r²SCAN run on Hf1 Sc1 Si1 (space group Pmc2_1) finished: V/N = 19.6 A^3/atom
r²SCAN with HSE06 band edges run on Ge3 O8 Si1 (space group P3_221), silicon interstitial (Si(i)) (remark: further charges may be stable) finished: number of unpaired electrons per defect of charge +4 = 0.00, number of unpaired electrons per defect of charge +3 = 1, number of unpaired electrons per defect of charge +2 = 0.00, number of unpaired electrons per defect of charge 0 = 0.00
SevenNet-l3i5 (machine-learned potential) run on Ce1 Cl1 Se1 (space group P4/nmm) finished: V/N = 24.6 A^3/atom
r²SCAN run on Ca2AgTaO6 (space group P21/m) finished: computed lowest direct bandgap = 1.03 eV, computed fundamental gap including spin–orbit effects = 0.82 eV
r²SCAN run on AgCu2PSe4 (space group I-42m), (110) surface, ending in AgPSe2 over Se finished: electron work function = 5.57 eV
r²SCAN with spin–orbit coupling run on Rh2CoSn (space group I4/mmm) finished: magneto-crystalline anisotropy energy density K_MCA = 1.27 MJ/m³, MCA energy = 0.46 meV per magnetic atom, magnetic anisotropy field H_K = 5.9 T, magnetic hardness parameter κ = 2.36, theoretical limit of the magnetic energy product (BH)_max = 57 kJ/m³, magnetic polarization J (spin only) = 0.54 T [measured: saturation moment per atom 0.61 μB]
r²SCAN run on Mo3 Nb1 W2 (space group Cmmm) finished: W–Mo nearest-neighbor distance = 2.73 Å, Nb–Mo nearest-neighbor distance = 2.75 Å
r²SCAN+rVV10 run on C14H16AlNS2 (space group P-1) finished: energy above the hull (EAH) = 232 meV atom⁻¹, cohesive energy of the solid = 4.74 eV/atom, density = 1.37 g/cm3
r²SCAN+rVV10 run on Ba1 Bi1 Ca1 O6 Pr1 (space group P-1) (remark: 4f moments left out) finished: total magnetic moment per atom = 0.00 Bohr magnetons per atom
r²SCAN+rVV10 run on amorphous C-Si-H (10 at.% Si and 5 at.% H, balance C, density 2.803 g/cm³) (remark: a learned potential made the glass) finished: harmonic c_V at 100 K = 0.108 J g⁻¹ K⁻¹, harmonic c_V at 150 K = 0.248 J g⁻¹ K⁻¹, harmonic c_V at 200 K = 0.407 J g⁻¹ K⁻¹, harmonic c_V at 250 K = 0.570 J g⁻¹ K⁻¹, harmonic c_V at 300 K = 0.725 J g⁻¹ K⁻¹, harmonic c_V at 400 K = 0.992 J g⁻¹ K⁻¹
r²SCAN run on gamma0-Li2ZnSiO4 finished: energy above the hull (EAH) = 6 meV atom⁻¹, cohesive energy of the solid = 5.07 eV/atom, density = 3.42 g/cm3
r²SCAN with HSE06 band edges run on cubic BAs, beryllium substituting for boron (BeB), in the growth regime where the defect forms most readily finished: charge-state 0 formation energy (E_F at the VB maximum) = 1.26 eV, charge-state -1 formation energy (E_F at the VB maximum) = 1.34 eV
r²SCAN run on Co1 Ga3 Tb8 (space group P6_3mc) finished: Tb–Co nearest-neighbor distance = 2.68 Å, Tb–Ga nearest-neighbor distance = 2.94 Å
r²SCAN+rVV10 run on I4/mmm In(101) on F-43m TiPtGe(110) finished: d_min (film–substrate) = 2.72 Å, dipole-induced potential shift at the interface = -0.19 eV
r²SCAN run on ZrNi4Sb (space group F-43m) finished: V/N = 13.6 A^3/atom
r²SCAN run on Fe2Pd2Pt (space group Immm) finished: total magnetic moment per atom = 1.51 Bohr magnetons per atom
SevenNet-l3i5 (machine-learned potential) run on Ba2 Br6 Sr1 (space group P-62m) finished: enthalpy of formation = -2.29 eV/atom
r²SCAN run on O2 Po1 (space group Fm-3m) finished: compression modulus = 185 GPa
r²SCAN run on Ti3NbRu4 (space group Pmmm) finished: plasma frequency = 4.40 eV, rms band velocity at the Fermi level = 5.86 ×10⁵ m/s, electrical resistivity times electron MFP = 15.4 ×10⁻¹⁶ Ω m², lowest free-carrier plasma energy = 3.74 eV, highest plasma frequency ω_p in any direction = 4.73 eV, ρλ along the most favorable axis = 13.4 ×10⁻¹⁶ Ω m²
r²SCAN run on Mg2AlF7 (space group C2/m), (20-1) surface finished: surface energy per unit area = 0.33 J m⁻²
HSE06 run on amorphous Hf–O (33.3 at.% Hf and 66.7 at.% O), vacancy on the oxygen site (VO) (remark: this method failed its lab check; a learned potential made the glass) finished: standard deviation over sites of the +2/-1 transition level above the valence band edge = 0.22 eV
r²SCAN run on Co2 P2 U1 (space group P4/nmm), (100)-oriented surface, outermost layer Co2 P2 U1, subsurface Co2 P2 U1 finished: average surface stress (f_xx + f_yy)/2 (positive in tension) = 2.9 N/m
r²SCAN with spin–orbit coupling run on Mn1 Pd1 Ru1 Sn1 (space group I-4m2) finished: magneto-crystalline anisotropy energy density K_MCA = 1.48 MJ/m³, MCA energy = 0.58 meV per magnetic atom
r²SCAN run on NaAlSi2O6 jadeite finished: V_zz at the Na nucleus = 1.37 ×10²¹ V/m², asymmetry parameter of the electric field gradient at Na = 0.23, magnitude of e²qQ/h at the Na site = 3.46 MHz, highest Na NQR frequency = 1.74 MHz, V_zz at the Al nucleus = -0.34 ×10²¹ V/m², asymmetry parameter of the electric field gradient at Al = 0.92